Computed values

formula  space group  theory  result  experiment
SrCu4P2  R-3m  r2SCAN  energy above hull (E_hull) 12 meV/atom; cohesive energy (E_coh) 3.91 eV per atom; electronic density of states at the Fermi level N(EF) 0.23 per eV per atom; bare electronic specific heat coefficient γ 3.78 mJ/(mol K²); D_calc 6.13 g cm⁻³  -
Rh5PtAl6  Cmmm  r2SCAN  energy above hull (E_hull) 32 meV/atom; cohesive energy (E_coh) 5.66 eV per atom; electronic density of states at the Fermi level N(EF) 0.29 per eV per atom; bare electronic specific heat coefficient γ 8.3 mJ/(mol K²); D_calc 8.99 g cm⁻³; E_form (SOC) -1.117 eV per atom  -
Sr2RuPtIn4  Amm2  r2SCAN  energy above hull (E_hull) 98 meV/atom; cohesive energy (E_coh) 3.68 eV per atom; electronic density of states at the Fermi level N(EF) 0.56 per eV per atom; bare electronic specific heat coefficient γ 10.56 mJ/(mol K²); D_calc 7.86 g cm⁻³; E_form (SOC) -0.529 eV per atom  -
Pt2Al3  P-3m1  r2SCAN  energy above hull (E_hull) 0.0 meV/atom; cohesive energy (E_coh) 5.51 eV per atom; electronic density of states at the Fermi level N(EF) 0.17 per eV per atom; bare electronic specific heat coefficient γ 1.95 mJ/(mol K²); D_calc 9.82 g cm⁻³; E_form (SOC) -1.064 eV per atom  formation enthalpy -475 kJ/mol (quoted from the de Boer and Pretorius compilations); Pt2Al3 (phase not stated): density 9.862 g/cm³ (phase stable below 1794 K, X-ray)
LaIr4In  F-43m  r2SCAN  energy above hull (E_hull) 109 meV/atom; cohesive energy (E_coh) 6.16 eV per atom; electronic density of states at the Fermi level N(EF) 1.14 per eV per atom; bare electronic specific heat coefficient γ 16.08 mJ/(mol K²); D_calc 15.57 g cm⁻³; E_form (SOC) -0.368 eV per atom  -
La2NiPt3In2  P3m1  r2SCAN  energy above hull (E_hull) 76 meV/atom; cohesive energy (E_coh) 5.15 eV per atom; electronic density of states at the Fermi level N(EF) 0.49 per eV per atom; bare electronic specific heat coefficient γ 9.28 mJ/(mol K²); D_calc 10.98 g cm⁻³; E_form (SOC) -0.833 eV per atom  -
CrPd4  I4/m  r2SCAN  energy above hull (E_hull) 11 meV/atom; cohesive energy (E_coh) 4.10 eV per atom; electronic density of states at the Fermi level N(EF) 1.00 per eV per atom; bare electronic specific heat coefficient γ 11.75 mJ/(mol K²); D_calc 10.75 g cm⁻³  -
Ca4Pd3Ag  P4/mmm  r2SCAN  energy above hull (E_hull) 24 meV/atom; cohesive energy (E_coh) 3.51 eV per atom; electronic density of states at the Fermi level N(EF) 0.28 per eV per atom; bare electronic specific heat coefficient γ 5.28 mJ/(mol K²); D_calc 5.46 g cm⁻³  -